DFT-HSE06 gives Ca₂CoNpO₆ (P2₁/c) a calculated Eg (direct) of 3.32 eV.
r²SCAN+rVV10 gives Rh(001) on ZrO2(110) (polar orthorhombic hafnia structure) an interfacial distance of 1.76 angstrom.
DFT-r2SCAN predicts that yttrium borate (P1̄) (at T = 600 K) has a median heat-carrier MFP of 7.3 nm, a median group velocity of heat-carrying phonons of 3.3 km/s and a median phonon lifetime (heat-carrying modes) of 1.7 ps.
r²SCAN+rVV10 predicts that Bi₂Ge₃S₆ (R3m) has a calculated band gap with SOC of 0.00 eV.
As measured, LaRh2 (Fd-3m) has a = 7.628 Å (diffraction). PBE+D3 predicts that cubic Laves phase LaRh₂ has a cell parameter a of 7.605 angstrom.
DFT-r2SCAN predicts that Ni2MnSe4 (C2/m) has a maximum local spin magnetic moment μ_spin within a sphere of 3.86 μ_B.
HISS predicts that Y₂Au(0 1 0) surface (Pnma) (14.7 Å slab) has a density of states within about 0.2 eV of the Fermi energy of 0.819 states/eV per atom.
DFT-r2SCAN gives CaAg₂ZnF₈ (P1̄) a vib. free energy (50 K) of 42 meV/atom, a vib. free energy (100 K) of 39 meV/atom, a vib. free energy (200 K) of 23 meV/atom, a vib. free energy (298 K) of -2 meV/atom, a vib. free energy (600 K) of -120 meV/atom and a vib. free energy (1000 K) of -334 meV/atom.
DFT-r2SCAN predicts that MgCd₂F₆ (P4₂/mnm) has a conduction-band effective mass of 0.51 m_e.
DFT-r2SCAN predicts that Hf5ZrC4N2 (C2/m) has a formation energy per atom of -1.5 eV atom⁻¹.
DFT-PBEsol predicts that YScC (P2/m) (uniaxial strain ∥ [010]: +1.6%) has a wavenumber of the lowest-lying optical phonon at the Brillouin zone centre (negative if imaginary) of 128.4 cm^-1.
DFT-r2SCAN gives LaHfRh₂ (P4/mmm) a room-temperature resistivity of 54 μΩ cm.